Calculated properties

SOGGA gives Ge substituting for Nb in rhombohedral KNbO3 in R3m (1 in 7) a theoretical maximum bandgap in the neighbourhood of the Fermi energy of 2.051 eV and a theoretical E$_{LUMO}$ − E$_{HOMO}$ of 0.000 eV.
r2SCAN+rVV10 gives C$_{14}$H$_{24}$AuKN$_{2}$O$_{6}$S$_{2}$ in P$\bar{1}$, triclinic an occupation n_2p per O atom of 4.4, a mean energy of the filled oxygen 2p states measured from the valence band edge of -3.85 eV, an occupation n_2p per N atom of 3.6, a mean energy of the filled nitrogen 2p states measured from the valence band edge of -3.03 eV, an occupation n_1s per H atom of 0.7 and a mean energy of the filled hydrogen 1s states measured from the valence band edge of -5.27 eV.
LAK gives tellurium incorporated on the arsenic sublattice (Te$_\text{As}$) (next to 1 Al and 3 Ga) in ordered Ga$_{0.6}$Al$_{0.4}$As$_{0.6}$Sb$_{0.4}$ in Cm, monoclinic (1 of 9 replaced) (remark: doubtful: it includes the strain energy of another functional's geometry) a substitution energy of 1.21 eV.
Eliashberg theory (on r2SCAN's linear response, with PBEsol's spin-orbit correction) gives TaSe in R$\bar{3}$m, rhombohedral a r2SCAN electronic specific heat coefficient γ, including any spin-orbit correction of 1.92 mJ/(mol K²), a superconducting transition temperature from anisotropic Eliashberg theory in r2SCAN, including any correction for spin-orbit coupling of 0.1 K, an electron-phonon coupling strength of 0.40, a r2SCAN superconducting transition temperature from isotropic Eliashberg theory including any spin-orbit correction of 0.1 K, a r2SCAN London penetration depth λ$_{L}$ in the clean limit, including any SOC correction of 146 nm and a clean-limit coherence length (r2SCAN, with any SOC correction) of 2483 nm.
r2SCAN meta-GGA gives MgZr$_{2}$Al in P4/mmm, tetragonal an intraband plasma frequency of 3.71 eV, an rms electron group velocity at E$_{F}$ of 4.25 ×10⁵ m/s, a product of resistivity and mean free path of 16.2 ×10⁻¹⁶ Ω m², an ω$_{p}$,min of 2.06 eV, a maximum plasma energy ħω_p of 4.31 eV and a ρλ product along the best axis of 12.4 ×10⁻¹⁶ Ω m².
HSE06 hybrid DFT predicts that the (11$\bar{2}$0) surface plane of CdS (cadmium monosulfide) in P6$_{3}$mc, hexagonal (outermost layer CdS, subsurface CdS, from the bulk band edges) has a surface EA of 4.51 eV. When CdS (wurtzite, P63mc) is measured, the surface electron affinity is 4.73 eV.
r2SCAN+rVV10 gives Na$_{2}$CaPbCl$_{8}$ in P2/m, monoclinic an E$_{hull}$ of 67 meV atom⁻¹, an atomization energy per atom of 3.26 eV per atom, a ρ$_{calc}$ of 2.99 g/cm^3 and a heat of formation with spin-orbit effects included of -1.732 eV per atom.
r2SCAN meta-GGA gives Co$_{3}$Si in Fm$\bar{3}$m, cubic a density of states at the Fermi energy of 0.70 per eV per atom.
vdW-DF3-opt2 gives rock-salt magnesium monosulfide an a of 5.198 angstrom. Measurements on it find a = 5.203 Å (rock salt, 300 K, X-ray diffraction).
r2SCAN meta-GGA predicts that Mn$_{2}$FeGeN in P4/mmm, tetragonal has an average Bader charge of Mn of 0.88 e, an average Bader charge of Fe of 0.64 e, an average Bader charge of Ge of -0.78 e and an average Bader charge of N of -1.62 e.
r2SCAN with HSE06 band edges predicts that interstitial hydrogen (H$_\text{i}$) in beta-La$_{2}$WO$_{6}$ (Δμ at the growth limit of lowest defect ΔH$_{f}$) has a defect formation energy ΔH$_{D}$,q (q = +1, E$_{F}$ = E$_{V}$) of -2.28 eV and a defect formation energy ΔH$_{D}$,q (q = -1, E$_{F}$ = E$_{V}$) of 4.83 eV.
HSE06 hybrid DFT predicts that Zn3In2Te6 in R3 has a theoretical direct gap E$_{g}$^dir of 1.57 eV.
HSE06 hybrid DFT predicts that CaLaCrSnO$_{6}$ in Pc, monoclinic has an optical dielectric constant of 4.26, a refractive index (RI) of 2.06, an optical birefringence of 0.013, a sub-gap reflectivity R of 0.121 and an electronic polarizability of 15.2 Å³ per formula unit.
r2SCAN+U shifted to the HSE06 gap gives AgCoRhF$_{6}$ in P312, trigonal a refractive index at 589 nm (E ⊥ c) of 1.75 and a refractive index at 589 nm for light polarized along c of 1.72.
r2SCAN meta-GGA gives Ti$_{5}$NiSb$_{2}$ in I4/mcm, tetragonal a Ti 3d projected DOS at the Fermi level (states/eV per Ti atom) of 1.17, a Ni 3d projected DOS at the Fermi level (states/eV per Ni atom) of 0.58, a Sb 5s projected DOS at the Fermi level (states/eV per Sb atom) of 0.010 and a Sb 5p projected DOS at the Fermi level (states/eV per Sb atom) of 0.084.
r2SCAN meta-GGA gives antifluorite distrontium silicide a ΔE$_{f}$ of -0.46 eV per atom. Experiment gives Sr2Si (Pnma) a formation enthalpy of -119.1 kJ/mol (powder, 298 K, Knudsen effusion mass spectrometry and weight loss).